Calculated properties

crystal	symmetry	functional	remark	result	lab value
CoPt6Zn5	Immm	DFT (r2SCAN)	-	hull distance 15 meV per atom; crystal binding energy relative to isolated atoms 4.38 eV atom⁻¹; density of states at the Fermi energy 0.29 per eV per atom; γ$_{bare}$ 8.2 mJ/(mol K²); density 15.3 g/cm^3; spin-orbit-corrected formation energy per atom -0.505 eV atom⁻¹	-
orthorhombic titanium zirconium cobalt silicide (TiZrCoSi$_2$)	F222, no. 22	PBEsol+DMFT	-	electronic specific heat coefficient C$_{el}$/T 25.655 mJ/(mol K²)	-
TaMoSe4	P-6m2	r2SCAN+rVV10	-	hull distance 18 meV per atom; crystal binding energy relative to isolated atoms 5.02 eV atom⁻¹; density of states at the Fermi energy 0.25 per eV per atom; γ$_{bare}$ 3.48 mJ/(mol K²); density 7.63 g/cm^3; spin-orbit-corrected formation energy per atom -0.831 eV atom⁻¹	-
PdCuAs	I4mm	DFT (r2SCAN)	-	hull distance 131 meV per atom; crystal binding energy relative to isolated atoms 3.73 eV atom⁻¹; density of states at the Fermi energy 0.38 per eV per atom; γ$_{bare}$ 2.67 mJ/(mol K²); density 9.28 g/cm^3	-
tetragonal Mg-Pd-Cu compound MgPd$_2$Cu	P4/mmm, no. 123	DFT (r2SCAN)	-	hull distance 6 meV per atom; crystal binding energy relative to isolated atoms 3.92 eV atom⁻¹; density of states at the Fermi energy 0.22 per eV per atom; γ$_{bare}$ 2.04 mJ/(mol K²); density 8.79 g/cm^3	-
orthorhombic Pd-Ag compound Pd$_5$Ag$_3$	Cmmm, no. 65	PBEsol+DMFT	-	electronic specific heat coefficient C$_{el}$/T 10.408 mJ/(mol K²)	-
fcc copper (Cu)	-	DFT (r2SCAN)	-	300 K volume 11.61 Å^3/atom; density at room temperature 9.09 g/cm^3; static bulk modulus B$_0$ 163 GPa; bulk modulus B at 0 K 159 GPa; bulk modulus B at room temperature 153 GPa; isobaric heat capacity at room temperature 24.4 J/(mol K)	volume = 11.81 Å³/atom (diffraction), density = 8960 kg/m³ (at STP), bulk modulus = 140 GPa (293 K, soft), heat capacity = 24.2 J/(mol K) (normal conditions)
Ba2SrIn2As4	C2/m	r2SCAN+rVV10	-	phonon entropy at 50 K 62.1 J/(mol K); phonon entropy at 100 K 162.0 J/(mol K); phonon entropy at 200 K 297.9 J/(mol K); phonon entropy at 298 K 383.4 J/(mol K); phonon entropy at 600 K 538.2 J/(mol K); phonon entropy at 1000 K 652.5 J/(mol K)	-
orthorhombic barium gallium silicide (Ba$_3$Ga$_2$Si$_2$)	Immm, no. 71	DFT (r2SCAN)	-	hull distance 0.0 meV per atom; crystal binding energy relative to isolated atoms 3.58 eV atom⁻¹; density of states at the Fermi energy 0.35 per eV per atom; γ$_{bare}$ 5.81 mJ/(mol K²); density 4.71 g/cm^3	-
1T-niobium(IV) sulfide (NbS2)	P$\bar{3}$m1, no. 164	PBEsol+DMFT	-	electronic specific heat coefficient C$_{el}$/T 5.322 mJ/(mol K²)	NbS2 (P63/mmc): Sommerfeld coefficient = 18.39 mJ/(mol K²) (below 10 K, from the heat capacity, on a polycrystal)
ScCu2Ge2	P4/nmm	DFT (r2SCAN)	-	hull distance 92 meV per atom; crystal binding energy relative to isolated atoms 4.27 eV atom⁻¹; density of states at the Fermi energy 0.30 per eV per atom; γ$_{bare}$ 3.60 mJ/(mol K²); density 6.68 g/cm^3	-
rhombohedral Y-Co-Ga compound Y$_3$Co$_8$Ga	R3m, no. 160	DFT (r2SCAN)	-	hull distance 114 meV per atom; crystal binding energy relative to isolated atoms 4.52 eV atom⁻¹; density of states at the Fermi energy 0.92 per eV per atom; γ$_{bare}$ 25.9 mJ/(mol K²); density 7.55 g/cm^3	-
CuZn co-doped with Pd (5 of 10 Cu sites) and Bi (1 of 10 Zn sites)	-	DFT (r2SCAN)	it fails the test of stability	volume change on formation from the elements -5.49 %; formation enthalpy -0.2555 eV/atom; E(compound) − E(competing phases) 0.0890 eV/atom	-
hexagonal titanium bismuth arsenide (Ti$_2$BiAs)	P6$_3$/mmc, no. 194	DFT (r2SCAN)	-	hull distance 29 meV per atom; crystal binding energy relative to isolated atoms 4.31 eV atom⁻¹; density of states at the Fermi energy 0.39 per eV per atom; γ$_{bare}$ 3.72 mJ/(mol K²); density 7.91 g/cm^3; spin-orbit-corrected formation energy per atom -0.669 eV atom⁻¹	-
monoclinic manganese gold selenide (MnAuSe$_4$)	P2/m, no. 10	DFT (r2SCAN)	-	hull distance 31 meV per atom; crystal binding energy relative to isolated atoms 3.14 eV atom⁻¹; density of states at the Fermi energy 0.23 per eV per atom; γ$_{bare}$ 3.30 mJ/(mol K²); density 6.75 g/cm^3; spin-orbit-corrected formation energy per atom -0.354 eV atom⁻¹	-
Ag3Au2In2	C2/m	DFT (r2SCAN)	-	hull distance 72 meV per atom; crystal binding energy relative to isolated atoms 2.99 eV atom⁻¹; density of states at the Fermi energy 0.27 per eV per atom; γ$_{bare}$ 4.48 mJ/(mol K²); density 11.96 g/cm^3; spin-orbit-corrected formation energy per atom -0.097 eV atom⁻¹	-